Calculated properties

Within LDA, Ba2Ag2S2Se [C2/m] (+3% biaxial strain in the (001) plane) is found to have a calculated Eg^dir of 0.918 eV.
Within HISS, AgGaCl3Br [P1] (+2% uniaxial strain along [100]) is found to have a calculated Eg^dir of 5.489 eV.
PbTiO3 [Amm2] was studied in HSE06, where its calculated Eg^dir equals 3.567 eV.
CdBiI [P21/m] was studied in rVV10, where its calculated Eg^dir equals 0.711 eV.
Within HSE06, CaCu2SiSe4 [I-42m] is found to have a calculated Eg^dir of 2.452 eV.
Within r2SCAN+D3(BJ), InGa3P2Sb2 [P-4m2] (-3% biaxial strain in the (001) plane) is found to have a calculated Eg^dir of 0.467 eV.
Within r2SCAN, YGaOSe2 [P4/nmm] (on the lattice of YInOSe2) is found to have a calculated Eg^dir of 0.982 eV.
HfSn4S4Se6 [P3m1] (+2% biaxial strain in the (0001) plane, other dimensions held) was studied in GW (G0W0@PBE), where its calculated Eg^dir equals 1.621 eV and its median optical excitation energy equals 5.269 eV.
Within HSE06, HfTiO4 [P-421m] (+1.6% biaxial strain in the (001) plane, other dimensions held) is found to have a calculated Eg^dir of 4.051 eV.
Within TASK, Cd2Hg2S3Se [Pm] (-1.5% biaxial strain in the (010) plane) is found to have a calculated Eg^dir of 1.216 eV.
Within HSE06, bismite (bismuth(III) oxide) is found to have a calculated Eg^dir of 3.592 eV. As measured, Bi2O3 (β, tetragonal, P-421c) has a band gap of 2.58 eV.
Within HSE06, wurtzite cadmium telluride is found to have a calculated Eg^dir of 1.541 eV. In experiments on CdTe (P63mc), the band gap is 1.47 eV (film, UV-Vis absorption).
Zn6Te5S [Cm] (-1% biaxial strain in the (001) plane) was studied in M05-2X, where its calculated Eg^dir equals 4.449 eV.
Within HSE06, Ba5SrO2Se4 [C2/m] is found to have a calculated Eg^dir of 2.894 eV.
NaAg2ScCl6 [R-3] (-2% uniaxial strain along [1-100]) was studied in DD-r2SCANH, where its calculated Eg^dir equals 6.105 eV.
Within HSE06@PBE, HfSnPt2S8 [P2/m] is found to have a calculated Eg^dir of 1.955 eV.
Cs4KCuO2Te [P4/mmm] (on the lattice of Cs4KCuO2Se) was studied in DD-r2SCANH, where its calculated Eg^dir equals 3.053 eV.
Within HSE12, MgZn2SSe2 [Imm2] is found to have a calculated Eg^dir of 3.178 eV.
Ba2TiOS3 [Immm] (on the lattice of Ba2HfOS3) was studied in r2SCAN, where its calculated Eg^dir equals 1.097 eV.
Within DD-r2SCANH, La2AgAuO4 [P-1] (+2% uniaxial strain along [010], other dimensions held) is found to have a calculated Eg^dir of 3.481 eV.
chalcopyrite magnesium silicon phosphide (at 1 GPa) was studied in MN15, where its calculated Eg^dir equals 3.142 eV. As measured, MgSiP2 (chalcopyrite, I-42d) at ambient pressure has a band gap of 2.03 eV (298 K, pseudodirect, E perpendicular to c, photoconductivity).
Cr2S3Se [P3m1] (at 4 GPa) was studied in HSE06+D3(BJ), where its calculated Eg^dir equals 0.932 eV.
zinc-blende BeS [F-43m] (+1% uniaxial strain along [110]) was studied in HSE06, where its calculated Eg^dir equals 6.821 eV.
Ba2Nb2O7 [C2/m] was studied in PBEsol, where its calculated Eg^dir equals 4.379 eV.